We ran DFT (LDA) on chlorine at the sulfur position (Cl_{S}) (site 1 of 2) in Zn5HgS4Te2 (space group R3) (substituted fraction x = 1/8) (remark: doubtful) and found that its total spin magnetic moment of the cell is 0.000 Bohr magnetons and its largest single-site spin moment (m_max) is 0.000 Bohr magnetons.

When W on In's site in amorphous InGaZnO4 (mean over sites) is calculated with DFT-HSE06 (remark: this method failed its lab check; a learned potential made the glass), the transition level ε(3+/2+) measured from the VBM is 2.52 eV and the transition level ε(3+/2+) measured down from the CBM is 0.17 eV.

We ran HSE06 + spin-orbit coupling on n-type carriers in HgAsP (space group R3m) and found that its Seebeck coefficient at 900 K and a carrier concentration of 1e+18 cm⁻³ is -311 μV K⁻¹, its Seebeck coefficient at 900 K and a carrier concentration of 1e+19 cm⁻³ is -407 μV K⁻¹, its Seebeck coefficient at 900 K and a carrier concentration of 1e+20 cm⁻³ is -239 μV K⁻¹ and its Seebeck coefficient at 900 K and a carrier concentration of 1e+21 cm⁻³ is -95 μV K⁻¹.

We ran DFT-r2SCAN on IrCr2C (space group R3m) and found that its calculated band gap including spin-orbit coupling is 0.00 eV.

When Pt2S3 (space group R-3m) (T = 300 K) is calculated with r2SCAN+rVV10, the median mean free path (MFP) of heat-conducting phonons is 170 nm, the κ-weighted median phonon speed is 2.6 km s⁻¹ and the median lifetime of heat-carrying phonons is 47 ps.

We ran DFT-PBEsol on PbSr3Se4 (space group P4/mmm) and found that its lowest zone-center optical phonon frequency (negative if imaginary) is 35.15 cm-1.

We ran DFT-r2SCAN on PtNi4Ti (space group P6/mmm) and found that its Drude plasma energy ħΩ_p is 2.54 eV, its √⟨v_F²⟩ is 2.19 ×10⁵ m/s, its ρλ is 20.5 ×10⁻¹⁶ Ω m², its lowest Drude plasma frequency is 2.22 eV, its maximum Drude plasma frequency is 3.09 eV and its ρ0λ along the best axis is 12.1 ×10⁻¹⁶ Ω m².

When the (010) surface of Eu2Rh5B4 (space group Fmmm) (ending in half a plane of Eu2Rh over 2 B) is calculated with DFT-r2SCAN, the average surface stress (fxx + fyy)/2 (positive in tension) is 0.8 N/m.

When AuCs3O (space group P63/mmc) is calculated with r2SCANh, the atomic volume is 37.8 A^3/atom. When it is measured, the volume is 37.49 Å³/atom (diffraction).

When MgCdCo2Ni2In2 (space group P-4m2) (1 + 1 superlattice) is calculated with HISS, the magnetic moment per atom is 0.43 μB per atom.

When Pd3TeSSe4 (space group P3m1) (+0.5% (0001) biaxial strain) is calculated with r2SCAN+D3(BJ), the lattice strain Δd/d0 of the (0001) planes is -0.629 %.

We ran r2SCAN+rVV10 shifted to the HSE06 gap on AlBS3 (space group Cmc21) and found that its real part of the refractive index for E ∥ a at 589 nm is 2.51, its nb(589 nm) is 2.39 and its refractive index nc at 589 nm is 2.53.